Simulation summary

- SnHfTe3 (Fddd), temperature: 300: Boltzmann equation in r²SCAN average κ<sub>L</sub> at room temperature (BTE, r2SCAN) 1.17 W/m-K, lattice thermal conductivity along the least conductive direction at room temperature (BTE, r2SCAN) 0.80 W/m-K, r2SCAN Boltzmann-transport lattice thermal conductivity anisotropy (highest/lowest direction) at room temperature 2.01, average frequency-normalised phonon linewidth at room temperature (Boltzmann transport, r2SCAN) 2.98 %, proportion of κ<sub>L</sub> due to wave-like phonon tunnelling at room temperature (Boltzmann equation, r2SCAN) 12.68 %
- 2H-molybdenum(IV) selenide, temperature: 300: Boltzmann equation in r²SCAN+rVV10 average κ<sub>L</sub> at room temperature (BTE, r2SCAN) 33.78 W/m-K, lattice thermal conductivity along the least conductive direction at room temperature (dispersion-corrected r2SCAN) 3.12 W/m-K, lattice thermal conductivity anisotropy κ<sub>max</sub>/κ<sub>min</sub> at room temperature (dispersion-corrected r2SCAN) 15.73, average frequency-normalised phonon broadening at room temperature from r2SCAN including dispersion interactions 0.3 %, proportion of κ<sub>L</sub> due to wave-like phonon tunnelling at room temperature (Boltzmann equation, r2SCAN) 0.07 %; vs experiment: thermal conductivity 30 W/(m K) (in the basal plane, 295 K, frequency-domain magneto-optical Kerr effect)
- carbon dioxide-V, temperature: 300: Boltzmann equation in r²SCAN average κ<sub>L</sub> at room temperature (BTE, r2SCAN) 127.59 W/m-K, minimum over directions of the r2SCAN lattice thermal conductivity (LTC) at room temperature 125.2 W/m-K, r2SCAN Boltzmann-transport lattice thermal conductivity anisotropy (highest/lowest direction) at room temperature 1.06, average frequency-normalised phonon linewidth at room temperature (Boltzmann transport, r2SCAN) 0.36 %, proportion of κ<sub>L</sub> due to wave-like phonon tunnelling at room temperature (Boltzmann equation, r2SCAN) 0.29 %
- ordered Sn<sub>0.5</sub>Ge<sub>0.5</sub>Te (R3m), temperature: 300: Boltzmann equation in r²SCAN+rVV10 average κ<sub>L</sub> at room temperature (BTE, r2SCAN) 1.81 W/m-K, lattice thermal conductivity along the least conductive direction at room temperature (BTE, r2SCAN) 1.43 W/m-K, r2SCAN Boltzmann-transport lattice thermal conductivity anisotropy (highest/lowest direction) at room temperature 1.41, average frequency-normalised phonon linewidth at room temperature (Boltzmann transport, r2SCAN) 2.77 %, proportion of κ<sub>L</sub> due to wave-like phonon tunnelling at room temperature (Boltzmann equation, r2SCAN) 7.64 %
- chalcopyrite ZnSiSb<sub>2</sub>, temperature: 300: Boltzmann equation in r²SCAN+rVV10 average κ<sub>L</sub> at room temperature (BTE, r2SCAN) 21.45 W/m-K, lattice thermal conductivity along the least conductive direction at room temperature (BTE, r2SCAN) 20.63 W/m-K, r2SCAN Boltzmann-transport lattice thermal conductivity anisotropy (highest/lowest direction) at room temperature 1.06, average frequency-normalised phonon linewidth at room temperature (Boltzmann transport, r2SCAN) 0.56 %, proportion of κ<sub>L</sub> due to wave-like phonon tunnelling at room temperature (Boltzmann equation, r2SCAN) 0.61 %
- ordered Mg<sub>0.375</sub>Zn<sub>0.625</sub>O (Pmn2<sub>1</sub>), temperature: 300: Boltzmann equation in r²SCAN average κ<sub>L</sub> at room temperature (BTE, r2SCAN) 23.61 W/m-K, minimum over directions of the r2SCAN lattice thermal conductivity (LTC) at room temperature 12.72 W/m-K, lattice thermal conductivity anisotropy κ<sub>max</sub>/κ<sub>min</sub> at room temperature (r2SCAN) 2.3, mean relative phonon linewidth at room temperature (r2SCAN) 0.7 %, proportion of κ<sub>L</sub> due to wave-like phonon tunnelling at room temperature (Boltzmann equation, r2SCAN) 2.75 %
- ZrBr<sub>2</sub> (zirconium(II) bromide) (R-3m), temperature: 300: Boltzmann equation in r²SCAN+rVV10 average κ<sub>L</sub> at room temperature (BTE, r2SCAN) 14.83 W/m-K, lattice thermal conductivity along the least conductive direction at room temperature (BTE, r2SCAN) 1.27 W/m-K, r2SCAN Boltzmann-transport lattice thermal conductivity anisotropy (highest/lowest direction) at room temperature 16.98, average frequency-normalised phonon linewidth at room temperature (Boltzmann transport, r2SCAN) 0.51 %, proportion of κ<sub>L</sub> due to wave-like phonon tunnelling at room temperature (Boltzmann equation, r2SCAN) 0.24 %